DFT results

* Mn$_3$O$_{10}$Zn (No. 1): r2SCAN+U+rVV10 mean Zn Bader volume 10.7 Å³, mean Mn Bader volume 6.7 Å³, mean O Bader volume 13.6 Å³
* ordered CdSe$_{0.8}$S$_{0.2}$ (No. 156), at 300 K: r2SCAN+rVV10 third-order anharmonic force in classically sampled thermal configurations as a percent of the harmonic force 25, 100 × τ$_{4ph}$⁻¹/τ$_{total}$⁻¹ for heat-carrying modes 42
* ScCr2VO6 (R3): GW (G0W0 from r2SCAN) calculated minimum direct band gap 1.74 eV, bandgap calculated with spin–orbit coupling (SOC) 1.74 eV, absolute energy difference between the majority- and minority-spin VBMs 1.12 eV, abs(E$_{CBM}$↑ − E$_{CBM}$↓) 0.78 eV, QP renormalization factor Z$_{VBM}$ 0.68, quasiparticle weight at the conduction band minimum 0.66
* Eu2Cr2O7 (C2/m): hybrid DFT (HSE06) max abs(m) in Eu atomic spheres 5.94 μ_B, max abs(m) in Cr atomic spheres 1.48 μ_B
* interface of β-Al$_{0.5}$Ga$_{1.5}$O$_3$ with β-Al$_{0.75}$Ga$_{1.25}$O$_3$ on β-Al$_{1.25}$In$_{0.25}$Ga$_{0.5}$O$_3$(001): a dielectric-dependent hybrid + SOC (remark: this method failed a lab check: barrier for holes) VBM of β-Al$_{0.5}$Ga$_{1.5}$O$_3$ relative to β-Al$_{0.75}$Ga$_{1.25}$O$_3$ 0.086 eV
* B$_6$Co$_{21}$Mn$_2$ (No. 225): DFT (r2SCAN) average linear thermal expansion coefficient at 100 K 6.4 ppm/°C, average linear thermal expansion coefficient at 200 K 10.7 ppm/°C, average linear thermal expansion coefficient at 300 K 12.3 ppm/°C, average linear thermal expansion coefficient at 400 K 13.1 ppm/°C, average linear thermal expansion coefficient at 500 K 13.4 ppm/°C, average linear thermal expansion coefficient at 700 K 13.8 ppm/°C
* hexagonal potassium arsenide (10-10)/tetragonal InGaAs$_2$(100) [zincblende (110)] heterojunction: r2SCAN+rVV10 with HSE06 band edges VBM of K$_3$As relative to InGaAs$_2$ 0.11 eV, CBM of K$_3$As relative to InGaAs$_2$ 0.28 eV
* B1 CdS, -4.5% biaxial strain in the (110) plane, other dimensions held: hybrid DFT (HSE06) mean NN distance 2.607 Å, minimum first-shell coordination distance d$_{min}$ of S 2.607 Å, distance from sulfur to the furthest atom in its first coordination sphere 2.669 Å
* FSb$_3$Sr$_5$ (No. 140), electron transport: HSE06 + SOC S at carrier concentration 1e+18 cm⁻³ and T = 900 K -614 μV/K, S at carrier concentration 1e+19 cm⁻³ and T = 900 K -457 μV/K, S at carrier concentration 1e+20 cm⁻³ and T = 900 K -264 μV/K, S at carrier concentration 1e+21 cm⁻³ and T = 900 K -91 μV/K
* anatase TiO2 (I41/amd): DFT (r2SCAN) (remark: doubtful: two programs disagree under PBEsol) phonon thermal conductivity along the c-axis at 300 K 7.354 W/m-K [experiment: TiO2 (I41/amd): thermal conductivity 4.3 W/(m K) (film, 345 nm, along c, 295 K, time-domain thermoreflectance)]
* K2Te3 (Pnma): r2SCAN+rVV10 volume per atom 37 Å^3/atom [experiment: volume 37.70 Å³/atom (diffraction)]
* IrRhTaZn (No. 119): DFT (r2SCAN) single-crystal elastic constant C11 333 GPa, single-crystal elastic constant C12 200 GPa, single-crystal elastic constant C13 220 GPa, single-crystal elastic constant C33 362 GPa, single-crystal elastic constant C44 131 GPa, single-crystal elastic constant C66 160 GPa
* In$_2$Rh$_3$Zr (No. 65): DFT (r2SCAN) interband part of Im ε(ω) at a photon energy of 3 eV 16, interband part of Im ε(ω) at a photon energy of 5 eV 12
* TiV$_5$W$_6$ (No. 71): optB88-vdW calculated E$_g$ 0.0 eV
* Cr$_2$Fe$_3$O$_{24}$P$_6$Ti (No. 1): r2SCAN+U average electron effective mass 8.80 m₀
* Bi$_2$CuO$_6$Ti (No. 14): r2SCAN+U antiferromagnetic-to-paramagnetic transition temperature 9.7 K, mean-field transition temperature T$_{MF}$ 22 K, Curie–Weiss temperature -17 K, magnon energy bandwidth 13 meV, maximum magnon velocity 8.7 km s⁻¹, lowest magnon velocity 0.72 km s⁻¹
* BOs$_3$Pa (No. 187): DFT (r2SCAN) magnetic moment per atom 0.0 μB/atom
* β-NaFeO2-type CdGeN$_2$, (120) face: DFT (r2SCAN) specific surface energy 1.6 J m⁻²
* wurtzite GaN, Br$_{\mathrm{i}}$ migration, q=-1: RPA+ on r2SCAN's orbitals (remark: this method missed its lab check) E$_{mig}$ for diffusion in three dimensions 1.49 eV
* SSeSn, 2D sheet: LDA+SOC (remark: doubtful) ionisation energy 6.4 eV
* Cu$_3$Sc$_2$Y$_3$ (No. 71): DFT (r2SCAN) superconducting gap parameter Δ 0.17 meV, relative variation of the superconducting energy gap Δ 56 %, London penetration depth λ$_L$ 71 nm, SC coherence length (ξ) 270 nm, Sommerfeld constant γ including the electron-phonon factor (1 + λ) 24 mJ/(K² mol of formula units), sum of the spin-up and spin-down DOS at the Fermi energy 0.85 per eV per atom
* SrClI (P4/nmm): r2SCAN+D3(BJ) E$_f$ -2.6 eV atom⁻¹
* CaIn3Bi4 (C2/m): r2SCAN+rVV10 bandgap calculated with spin–orbit coupling (SOC) 0.00 eV
* Ge$_3$Pt$_2$ (No. 62), electron transport: r2SCAN + SOC (remark: The undoped crystal's own electrons and holes change the coefficient by 10 μV/K or more up to 10²¹ per cm³ at 300 K, up to 10²¹ at 600 K and up to 10²¹ at 900 K, and the second set's often at heavier doping and lower temperature too. Those values hang on the overlap, and on giving electrons and holes the same relaxation time) S at carrier concentration 1e+18 cm⁻³ and T = 300 K -3 μV/K, S at carrier concentration 1e+19 cm⁻³ and T = 300 K -3 μV/K, S at carrier concentration 1e+20 cm⁻³ and T = 300 K -3 μV/K, S at carrier concentration 1e+21 cm⁻³ and T = 300 K -3 μV/K
* Mn2SiB2 (Cmmm): DFT (r2SCAN) antiferromagnetic-to-paramagnetic transition temperature 1230 K, mean-field transition temperature T$_{MF}$ 1700 K, magnon energy bandwidth 658 meV, maximum magnon velocity 95 km s⁻¹
* FePdSi (Pnma), double counting: fixed, bands: pbesol, kelvin: 600: PBEsol+DMFT at 600 K with a fixed double counting smaller of the magnetic-ion shares of the valence and conduction band edge states in DMFT, taken as 0 when no gap exists or a wide band sets it 0.00 %
* C$_8$H$_{18}$N$_2$Te$_4$ (No. 12), -1.5% biaxial strain in the (100) plane: HSE12 calculated E$_g$ 1.5 eV
* PbFCl-type BrCaH: r2SCAN+rVV10 density ρ 3.47 g/cm³, energy relative to competing phases -42 meV atom⁻¹, energy of cohesion 3.56 eV atom⁻¹ [experiment: density 3.41 g/cm³ (PbFCl type)]
* InLiMo$_3$O$_8$ (No. 156), self-trapped hole polaron: DFT (r2SCAN) trapping energy 0.43 eV, E$_t$ − E$_v$ 1.06 eV, lattice distortion energy 0.63 eV, hopping activation energy E$_a$ 0.18 eV
* interface between nickel monoaluminide (110) and corundum-type alumina(11−20): r2SCAN+rVV10 interfacial distance 1.80 Å
* GeNpO$_5$Rb (No. 15): hybrid DFT (HSE06) calculated E$_g$ 3.2 eV
* Rb6Sn5I6F10 (C2/m), 119Sn Mössbauer spectrum: r2SCAN+rVV10 average Mössbauer isomer shift (IS) referenced to CaSnO$_3$ or SnO$_2$ 3.42 mm/s